| Crystal | Space group | System | Method | Result | expt. |
|---|---|---|---|---|---|
| Al6As5N | P31m | - | PET-OMat-S+D3(BJ) (machine-learned potential) | shear modulus (Hill average) 43.40 GPa; Young's modulus (Hill average) 111.3 GPa; highest zone-centre vibration of the computed cell 594.6 cm⁻¹; energy of mixing from AlN and AlAs in the P63mc structure 87.16 meV/atom; Poisson's ratio (Hill average) 0.282; Vickers hardness (empirical estimate) 6.554 GPa | - |
| PdRhF6 | P21/c | - | r2SCAN meta-GGA | gap slope with pressure 35.2 meV/GPa; calculated gap slope with log volume -1.77 eV; calculated least direct gap slope with log volume -0.67 eV; log moment slope with log volume 1.60; hydrostatic bulk modulus 50.2 GPa | - |
| LiNbO3-type MgTiO3 | R3c | - | r2SCAN meta-GGA | bulk modulus 176 GPa | MgTiO3 (R-3): bulk modulus 161 GPa (single crystal, high-pressure single-crystal X-ray diffraction) |
| Lu6In2O | Fm-3m | biaxially strained by +2% in the (001) plane | r2SCAN meta-GGA | density 10.09 g/cm³; mean distance to the nearest neighbour 2.577 Å; shortest distance from In to its first shell of neighbours 3.333 Å; longest distance from In to its first shell of neighbours 3.394 Å; strain normal to the (001) plane -1.672 % | - |
| hydroxylborite (Mg3(BO3)(OH)3) | - | CB electrons | HSE06 with spin–orbit coupling | Seebeck coefficient at 300 K (doping 1e+18 per cm³) -459 μV/K; Seebeck coefficient at 300 K (doping 1e+19 per cm³) -265 μV/K; Seebeck coefficient at 300 K (doping 1e+20 per cm³) -101 μV/K; Seebeck coefficient at 300 K (doping 1e+21 per cm³) -20 μV/K | - |
| Y3MgAl8 | P3m1 | - | r2SCAN meta-GGA | nearest neighbours (Al–Al) 2.69 Å; nearest neighbours (Y–Al) 3.19 Å; nearest neighbours (Mg–Al) 3.21 Å | - |
| BaCuHg2F8 | P-1 | - | r2SCAN meta-GGA | energy above hull 60 meV/atom; cohesive energy 3.42 eV/atom; density 6.81 g/cm³; formation energy with spin-orbit coupling -2.256 eV/atom | - |
| W3MoSe4S4 | P3m1 | - | r2SCAN+rVV10 | mean Bader charge (W) 1.26 e; mean Bader charge (Mo) 1.33 e; mean Bader charge (Se) -0.57 e; mean Bader charge (S) -0.71 e | - |
| Tb4PdGa12 | Im-3m | - | r2SCAN meta-GGA | mean Bader basin volume (Tb) 17.1 Å³; mean Bader basin volume (Pd) 20.7 Å³; mean Bader basin volume (Ga) 18.9 Å³ | - |
| SrCl2F2 | C2/m | - | r2SCAN meta-GGA | energy above hull 100 meV/atom; cohesive energy 3.72 eV/atom; density 2.95 g/cm³ | - |
| Hg2Zn | P-3m1 | - | DFT (PBEsol) | lowest optical phonon at the zone centre (negative if imaginary) 43.57 cm⁻¹ | - |
| Co3MnTe4 | P-43m | - | r2SCAN meta-GGA | electrons per atom (filled shells, Te 5p) 4.6; band centre from the Fermi level (filled shells, Te 5p) -3.12 eV | - |